Within r²SCAN+rVV10 with HSE06 band edges, a film of LuNbO4(110) on FeSi(100) is found to have a valence band lineup (film measured from the substrate) of -2.46 eV and a conduction band lineup (film measured from the substrate) of 1.29 eV. Within r²SCAN+rVV10, a-Al0.55Ca0.26P0.19O1.56 (remark: a learned potential made the glass; this method failed its lab check; its conductivities tend to be low) is found to have a 600 K thermal conductivity by the Allen-Feldman (AF) method of 1.12 W/m-K. Within r²SCAN, Ca2Ge4MnPd3 in P-4m2 is found to have a ⟨q_Bader⟩(Ca) of 1.43 e, a ⟨q_Bader⟩(Mn) of 0.58 e, a ⟨q_Bader⟩(Pd) of -0.83 e and a ⟨q_Bader⟩(Ge) of -0.24 e. Within r²SCAN, AgAl2Pd in P4/mmm is found to have an EFG Vzz (Al) of 0.20 ×10²¹ V/m², an aluminum electric field gradient (EFG) asymmetry parameter of 0.00, an Al NQCC (absolute value) of 0.695 MHz and a highest Al NQR frequency of 0.208 MHz. tetradymite Bi2STe2 was studied in HSE, where its computed energy band gap equals 0.7 eV. As measured, it has a band gap of 0.22 eV (polycrystal, from the Seebeck coefficient against temperature). Ba5Ca5Sr in P-6m2 was studied in r²SCAN, where its electron count per formula unit in the interstitial region equals 0.18. rhombohedral BiFeO3 in R3c (+2% biaxial strain in the (10-10) plane) was studied in PET-OMat-S (machine-learned potential), where its average volume per atom equals 13 Å3/atom. When unstrained BiFeO3 (R3c) is measured, the volume is 12.46 Å³/atom (298 K, diffraction). MnO3Si clinopyroxene was studied in LDA, where its C33 equals 231 GPa, its C44 equals 46.2 GPa and its C66 equals 33.7 GPa. AgNi2S4V in P-42m (+2.4% uniaxial strain along [110]) was studied in MACE-MPA-0 (machine-learned potential), where its lowest zone-centre optic mode frequency (negative when imaginary) equals 45.95 1/cm. FeO24P6Sn2V3 in P1 was studied in r²SCAN+U, where its bulk modulus equals 48 GPa. Within GGA-PBEsol, Y2Pd2Ge in Immm (on the lattice of La2Pd2Ge) is found to have a computed energy band gap of 0.0 eV. Cu6RhSr2Zn in C2/m was studied in r²SCAN, where its Sr 4d projected DOS at the Fermi level (states/eV per Sr atom) equals 0.33, its Rh 4d projected DOS at the Fermi level (states/eV per Rh atom) equals 0.62, its Cu 3d projected DOS at the Fermi level (states/eV per Cu atom) equals 0.091 and its Zn 3d projected DOS at the Fermi level (states/eV per Zn atom) equals 0.007. Li on Sr's site in SrMgB2O5 in P21/c was studied in DD-RSH-CAM (remark: further charges may be stable), where its trap level Et − Ev (0/-) equals 2.44 eV and its trap depth Ec − Et (0/-) equals 6.55 eV. Ge2Ni3Sr in C2/m was studied in HSE, where its computed energy band gap equals 0.0 eV. Ga8La2Rh in P4/mmm was studied in r²SCAN, where its bare Drude plasma energy equals 4.72 eV, its minimum principal-axis bare plasma energy ħω_p,min equals 2.94 eV, its lowest-energy plasmon equals 13.64 eV, its Q_LSP (−ε′/ε″) at 633 nm equals 0.28, its total solar absorptance of an opaque surface equals 33 % and its luminous transmittance of a 10 nm thick film equals 17 %. Within r²SCAN, Hf3NiAl3Ge2 in P-62m is found to have a resistivity–mean free path product along the worst axis of 51.9 ×10⁻¹⁶ Ω m². F8Fe2Zr in C2/m was studied in r²SCAN+U, where its mean Fe spin magnetic moment including the spin polarization it induces equals 4 μB. Within r²SCAN, AgBaGe3Sr in Fmmm is found to have a bare Drude plasma energy of 1.48 eV, a minimum principal-axis bare plasma energy ħω_p,min of 1.18 eV, a lowest-energy plasmon of 11.66 eV, a total solar absorptance of an opaque surface of 57 %, a luminous transmittance of a 10 nm thick film of 29 % and a width of the hyperbolic region of 0.00 eV. Within r²SCAN+rVV10, wurtzite InSb is found to have a crystallographic density Dx of 5.65 g cm⁻³, an energy above the convex hull of competing phases of 11 meV/atom and an E_coh of 2.90 eV atom⁻¹. Experiment gives InSb (F-43m) a density of 5.78 g/cm³ (300 K) and a cohesive energy of 523 kJ/mol (enthalpy of atomization). La3BeSbS7 in P63 was studied in r²SCAN, where its Be NQCC (absolute value) equals 0.162 MHz, its highest Be NQR frequency equals 0.081 MHz, its EFG Vzz (Sb) equals -11.2 ×10²¹ V/m², its antimony electric field gradient (EFG) asymmetry parameter equals 0.00, its Sb NQCC (absolute value) equals 147 MHz and its highest Sb NQR frequency equals 44.0 MHz. A neutral He interstitial in K2Pd3Se4 in Fddd (36-atom cell) was studied in r²SCAN+D3(BJ)-ATM, where its computed largest gap near EF equals 0.923 eV and its computed E_LUMO − E_HOMO equals 0.923 eV. Zr2Ag in P4/nmm was studied in r²SCAN, where its ΔEf equals 0.0 eV atom⁻¹. GaLa4Mg in Pm was studied in r²SCAN, where its ⟨V_Bader⟩(La) equals 30.8 Å³, its ⟨V_Bader⟩(Mg) equals 28.3 Å³ and its ⟨V_Bader⟩(Ga) equals 30.4 Å³. Within r²SCAN+rVV10, CdAlAsSe in R3m is found to have a band gap pressure coefficient of 73.9 meV/GPa, a computed V(dE_g/dV) of -4.78 eV, a computed V(∂Eg^dir/∂V) of -4.78 eV and a hydrostatic bulk modulus of 64.7 GPa.